Ga2 Ir2 La1 (P4/nmm, no. 129) was studied in LDA, where its E_form equals -0.72 eV atom⁻¹. Hf1 N4 Zr2 (R-3m, no. 166) was studied in r2SCAN+rVV10, where its volumetric mass density equals 8.15 g cm⁻³, its energy above the lowest-energy combination of other phases equals 69 meV/atom and its cohesive energy of the solid equals 7.24 eV atom⁻¹. Experiment gives MgF2 (P42/mnm) at ambient pressure a thermal conductivity of 0.151 W/(cm K) (293 K), a thermal conductivity of 21 W/(m K) (single crystal, in the basal plane) and a thermal conductivity of 30 W/(m K) (single crystal, along c). rutile MgF2 (at a pressure of 2 GPa) was studied in PET-OMat-S (machine-learned potential), where its orientation-averaged phonon thermal conductivity at room temperature equals 19.50 W/mK, its 300 K lattice thermal conductivity (LTC) transverse to the c axis equals 16.26 W/mK, its lattice thermal conductivity κL along c at room temperature equals 26.00 W/mK and its Tr(κL)/3 at room temperature with zero isotopic mass variance equals 19.78 W/mK. Experiment gives LiBr (Fm-3m) a bulk modulus of 23.8 GPa (rocksalt, 293 K). rock-salt LiBr was studied in PET-OMAD-S (machine-learned potential), where its B0 equals 30 GPa. C_N in La1 N3 O6 (R3m, no. 160) (C doping level: 16.7%) was studied in HSE06@PBE, where its calculated max. energy gap near EF equals 2.774 eV, its calculated gap between the highest occupied and lowest unoccupied levels equals 2.774 eV, its net spin magnetic moment per cell equals 1 μB and its maximum site-projected spin moment equals 0.208 μB. Ti5Sn3 (P63/mcm) was studied in PBEsol+DMFT at 600 K with a fixed double counting, where its smaller of the magnetic-ion shares of the valence and conduction band edge states in DMFT, taken as 0 when no gap exists or a wide band sets it equals 0.0 %. Co1 In5 Y1 (P4/mmm, no. 123) was studied in r2SCAN, where its phonon-limited resistivity along the most conductive direction at room temperature equals 11.61 μΩ cm, its ρ_max/ρ_min over crystal directions equals 1.87, its r2SCAN electron-phonon resistivity at 77 K in the Ziman approximation equals 2.50 μΩ cm, its phonon-limited temperature coefficient of resistivity α (r2SCAN, 300 K) equals 0.35 % per K, its electron transport lifetime τtr at room temperature (Drude model, r2SCAN) equals 18.8 fs and its intraband plasma energy at the r2SCAN level equals 4.35 eV. Within r2SCAN+rVV10, CsNaHfF6 (Pnma) is found to have an E_form of -3.71 eV atom⁻¹. Be2 Ni2 Si1 (P-4c2, no. 116) was studied in r2SCAN, where its E_form equals -0.14 eV atom⁻¹. In experiments on Al4C3 (R-3m), the band gap is 2.3 eV (single crystal, optical absorption). rhombohedral Al4C3 (R-3m) was studied in vdW-DF-cx, where its calculated band gap Eg equals 1.26 eV. Os3 P1 Re1 Si3 (R3, no. 146) was studied in r2SCAN, where its total magnetic moment per atom equals 0.00 μ_B/atom. The (211) surface of CaPt3S4 (Pm-3n) was studied in r2SCAN+rVV10, where its specific surface energy equals 1.13 J/m². Al8 Cu1 Pt3 (I4/mmm, no. 139) was studied in r2SCAN, where its optical transmission window width above the lowest-energy plasmon equals 0.00 eV, its hyperbolic bandwidth equals 0.00 eV, its chroma equals 35, its L* colour parameter equals 92, its red–green coordinate a* equals -8 and its color coordinate b* equals 34. Within PBE, rock-salt ScAs (at a pressure of 4 GPa) is found to have a density of states within about 0.2 eV of the Fermi energy of 0.136 states/eV per atom, a free-carrier plasma energy averaged over all directions of 3.088 eV and an orientationally averaged ρλ figure of merit of 38.21 10⁻¹⁶ Ω m². AlB2-type ZrB2 was studied in r2SCAN, where its density of states within about 0.2 eV of the Fermi energy equals 0.099 states/eV per atom. Within r2SCAN, Ge1 Li1 Mn1 Pd1 (F-43m, no. 216) is found to have a volumetric mass density of 7.10 g cm⁻³, a cohesive energy of the solid of 3.62 eV atom⁻¹ and an electronic density of states at the Fermi level N(EF) of 0.229 per eV per atom. Within HSE06, SrCaSn2O6 (R3) is found to have a calculated min. direct gap of 4.97 eV, a volumetric mass density of 5.49 g cm⁻³ and an energy above the lowest-energy combination of other phases of 25 meV/atom. Mo1 O3 Sc1 (R3c, no. 161) was studied in r2SCAN, where its total magnetic moment per atom equals 0.00 μ_B/atom. Within r2SCAN+rVV10, Er1 Ni1 Si2 (Cmcm, no. 63) is found to have a volumetric mass density of 7.50 g cm⁻³, an energy above the lowest-energy combination of other phases of -28 meV/atom and an electronic density of states at the Fermi level N(EF) of 0.33 per eV per atom. Within PBEsol, Ag1 Al1 Ru1 W1 (F-43m, no. 216) (constrained to the TaRuAgAl lattice) (remark: doubtful) is found to have a density of states within about 0.2 eV of the Fermi energy of 0.341 states/eV per atom. F1 Li1 O1 V1 (P4/mmm, no. 123) (transition: Néel) was studied in PBE+U linear response, Monte Carlo, where its Néel temperature from linear-response theory equals 227 K. Sc1 Sn2 Sr2 (Cmmm, no. 65) was studied in r2SCAN, where its γ (most stable face and termination) equals 0.41 J/m² and its work function Φ for the most stable facet and termination equals 1.98 eV. Within r2SCAN, Hf3Si5/Si (1/3 Al in plane 2, doping 3 × 10²⁰ cm⁻³) is found to have an energy barrier for electrons of 0.199 eV, an EF depth into the slab bands of 0.00 eV and a log10 of the p-type specific contact resistance of -8.42 Ω cm². LuCrB4 (Cmmm) was studied in r2SCAN, where its rigidity modulus equals 217 GPa and its Young modulus equals 486 GPa. Within PET-MAD-S 1.6 (machine-learned potential), WV2 (Fd-3m) is found to have an aggregate compressional wave velocity VP of 5.235 km s⁻¹, a polycrystalline transverse sound velocity of 2.640 km s⁻¹ and a Debye temperature from elastic wave velocities of 365.8 K. K1 O5 V3 (P-1, no. 2) was studied in r2SCAN+U, where its V/N equals 12.0 Å³ per atom. zinc-blende AlP (F-43m, no. 216) (+2.4% biaxial strain parallel to (001), zero out-of-plane strain) was studied in PBEsol, where its mean nearest-neighbour distance equals 2.406 Å, its shortest P–neighbor distance in the first coordination shell equals 2.406 Å and its maximum first-shell P–neighbour separation r_max equals 2.406 Å. Within r2SCAN, B4 Be2 Ti5 (Imm2, no. 44) is found to have a B0 of 174 GPa. Ti2HfCN2 (I4/mmm) was studied in optB86b-vdW, where its density of states within about 0.2 eV of the Fermi energy equals 0.381 states/eV per atom. Within r2SCAN+U, K3Fe2Cl9 (C2) is found to have a volumetric mass density of 2.51 g cm⁻³ and an energy above the lowest-energy combination of other phases of 18 meV/atom. Within PBE+D3, KNa2Cl3 (Immm) is found to have an electron effective mass of 0.42 mₑ. Na1 P2 Sb1 Se6 (P21, no. 4) was studied in r2SCAN, where its V/N equals 26.9 Å³ per atom.